First-principles data

| Crystal | Symmetry | observed | Method | Remark | Result |
|---|---|---|---|---|---|
| DyPdSb | #186 | - | r2SCAN meta-GGA | 4f levels left out | energy above the hull (EAH) 62 meV per atom; total DOS at the Fermi energy 0.08 per eV per atom; bare linear specific-heat coefficient γ_b 0.54 mJ/(mol K²); theoretical density 9.68 g/cm^3; energy of formation including the spin-orbit interaction -1.196 eV/atom |
| MgMnSn4 | #140 | - | r2SCAN meta-GGA | - | energy above the hull (EAH) 90 meV per atom; E_coh 2.99 eV/atom; total DOS at the Fermi energy 0.45 per eV per atom; bare linear specific-heat coefficient γ_b 6.36 mJ/(mol K²); theoretical density 6.63 g/cm^3; energy of formation including the spin-orbit interaction 0.009 eV/atom |
| La3Mn4AmO12 | #6 | - | r2SCAN+U | - | energy above the hull (EAH) 10 meV per atom; total DOS at the Fermi energy 0.11 per eV per atom; bare linear specific-heat coefficient γ_b 5.4 mJ/(mol K²); theoretical density 7.36 g/cm^3; energy of formation including the spin-orbit interaction -2.938 eV/atom |
| NbS2 | #166 | NbS2 (P63/mmc): Sommerfeld coefficient = 18.39 mJ/(mol K²) (below 10 K, from the heat capacity, on a polycrystal); NbS2 (R3m): density = 4.54 g/cm³; NbS2 (phase not stated): cohesive energy = 5.68 eV per atom | r2SCAN+rVV10 | - | energy above the hull (EAH) 50 meV per atom; E_coh 5.48 eV/atom; total DOS at the Fermi energy 0.62 per eV per atom; bare linear specific-heat coefficient γ_b 4.38 mJ/(mol K²); theoretical density 4.35 g/cm^3 |
| Ta7Se12 | C2/m | - | r2SCAN+rVV10 | - | energy above the hull (EAH) 0.0 meV per atom; E_coh 5.69 eV/atom; total DOS at the Fermi energy 0.38 per eV per atom; bare linear specific-heat coefficient γ_b 17.1 mJ/(mol K²); theoretical density 9.18 g/cm^3; energy of formation including the spin-orbit interaction -0.913 eV/atom |
| Ba4IrIn | #15 | - | r2SCAN meta-GGA | - | energy above the hull (EAH) 42 meV per atom; E_coh 3.25 eV/atom; total DOS at the Fermi energy 0.48 per eV per atom; bare linear specific-heat coefficient γ_b 6.78 mJ/(mol K²); theoretical density 5.97 g/cm^3; energy of formation including the spin-orbit interaction -0.295 eV/atom |
| Ta5N6 | #182 | - | r2SCAN, quasi-harmonic to first order, at constant pressure, with the electrons' part, if any | - | constant-pressure heat capacity C_p at 300 K computed with the r2SCAN functional 207 J/(mol K) |
| LaMoN3 | #161 | - | r2SCAN, harmonic | - | first phonon band gap edge ratio from r2SCAN (upper/lower, 1 when there is no gap) 1.18; zero-point energy (r2SCAN) 65.9 meV per atom; phonon entropy at 298 K calculated with r2SCAN 107.0 J/(mol K) |